Compound; Symmetry; System; Method; Remark; Result; experimental value
rock-salt ScS; Fm-3m; (100) surface; r²SCAN; -; surface formation energy 0.59 J/m²; -
Ni3Te2; #11; -; r²SCAN; -; "L* 73; CIELAB a* 6; CIELAB yellow-blue coordinate b* 9; C* 11"; -
L12 FePd3; -; evaluated at temperature T = 300 K; r²SCAN; "metallic, and in good metals electrons carry most of the heat; the lattice part leaves out scattering by electrons, so may be too high"; "lattice thermal conductivity κL 4.8 W/(m K); lattice thermal conductivity without isotope scattering 4.8 W/(m K); lattice contribution to the thermal conductivity with 100 nm grains 3.9 W/(m K); lattice thermal diffusivity 1.7 mm²/s; CV/V 2.75 MJ/(m³ K); anharmonic phonon line width in % of frequency (heat-capacity-weighted average) 2.8"; -
K4Zn2SnGe; Amm2; -; r²SCAN; -; "K/μ 1.94; longitudinal wave velocity 3.11 km/s; transverse elastic wave velocity vt 1.72 km/s; mean sound speed 1.92 km/s; Debye characteristic temperature 177 K; κph,min 0.35 W/(m K)"; -
stannite copper zinc germanium selenide; #121; -; PBEsol; without LO-TO splitting; highest-frequency Γ mode without LO–TO splitting 260 cm^-1; -
lanthanum tantalate (LaTaO4); #88; (001) in-plane biaxial strain of +2.4%; HSE06; without LO-TO splitting; highest-frequency Γ mode without LO–TO splitting 829 cm^-1; unstrained LaTaO4 (P21/c): highest zone-centre phonon = 832 cm⁻¹ (polycrystal, 97.5% dense, infrared reflectivity fit)
Ba5Sn2Bi; #140; -; r²SCAN; -; number of electrons per f.u. not assigned to any atom 0.21; -
HfRh6Si4; P-6m2; -; r²SCAN; -; volume 14.0 Å³/atom; -
CaGa2MoO6; C2/c; -; r2SCAN+U; -; volume 12.4 Å³/atom; -
LaNiCuAl5; Imm2; -; r²SCAN; -; "Cu 3d orbital occupancy per atom 9.7; band center ε_3d − EF of occupied Cu states -4.26 eV; Al 3p orbital occupancy per atom 2.2; band center ε_3p − EF of occupied Al states -3.59 eV"; -
Zn2MnSbO6; #1; evaluated at temperature T = 600 K; r2SCAN+U; -; "a-axis phonon thermal conductivity κph 3.3 W/(m K); b-axis lattice thermal conductivity 3.0 W/(m K); c-axis lattice thermal conductivity 3.2 W/(m K)"; -
cobalt(0001) bonded to potassium chloride (001) (rock salt structure); -; -; r2SCAN+rVV10; this method failed a lab check: a work of adhesion's change between two substrates; "separation work 0.41 J/m²; work of adhesion Wad (at most 2γ_metal) 0.41 J/m²; angle of contact 147 degrees"; -
Ta2NbV3Mn6; #65; -; PBEsol; -; lowest optical phonon frequency at Γ (imaginary shown as negative) 113.6 cm^-1; -
AgBe2Cl6; C2/c; -; HSE06; -; theoretical Eg (one spin channel) 5.89 eV; -
Ni3GeS5; #19; -; r2SCAN+rVV10; -; E_f -0.40 eV/atom; -
ZrWMoS6; -; neutral V_S (next to 1 Mo and 2 Zr) in a sheet, 27-atom simulation cell; PBEsol; -; "theoretical largest energy gap near the Fermi level 0.723 eV; theoretical energy gap between occupied and unoccupied states 0.000 eV"; -
CGeSi6; #38; -; MS2; doubtful: it includes the strain energy of another functional's geometry; E_f 0.26 eV/atom; -
VRh6Al; #123; -; r²SCAN; -; "modulus of rigidity 135 GPa; Young's modulus E 345 GPa; Poisson's ratio σ 0.28; ρ_calc 10.7 g/cm^3; bulk modulus B 260 GPa; AU 0.82"; -
Li2AlCrO4; #10; -; r2SCAN+U; -; second-order elastic constant C46 -18.9 GPa; -
LaCuGa3; #107; -; r²SCAN; -; "ρ_calc 7.17 g/cm^3; formation energy with respect to competing phases -33 meV/atom; atomisation energy per atom 3.88 eV/atom; N(EF) 0.32 per eV per atom"; -
Ge3Si2O(PO4)6; P-31c; -; r²SCAN; -; "P 3p orbital occupancy per atom 1.1; occupied P 3p band centre relative to the VBM -5.63 eV; O 2p orbital occupancy per atom 5.1; occupied O 2p band centre relative to the VBM -3.19 eV"; -
Pd6CuAu2Zn3; Cmmm; at 20 GPa; PET-OMat-S (machine-learned potential); -; lowest optical phonon frequency at Γ (imaginary shown as negative) 83.69 cm^-1; -
zinc pyroarsenate (Zn2As2O7); #15; Eu_Zn, 8f site at (0.16, 0.32, 0.17); r2SCAN with HSE06 band edges; -; "ZPL energy for hole capture by the 0 charge state 3.13 eV; Franck–Condon relaxation energy on hole trapping by the 0 charge state 0.53 eV; mean phonon energy ħω for hole capture at q = 0 68 meV; Huang–Rhys factor S (lower bound, hole capture, q = 0) 7.8; classical nonradiative hole-trapping barrier (defect charge 0 before capture) 3.18 eV; Eem (radiative h⁺ capture, initial charge 0) 2.60 eV"; -
RbTi2Cl8; #2; -; r2SCAN+U+rVV10; -; "abs(CQ) for Ti 21.8 MHz; highest nuclear quadrupole resonance frequency of titanium 4.48 MHz"; -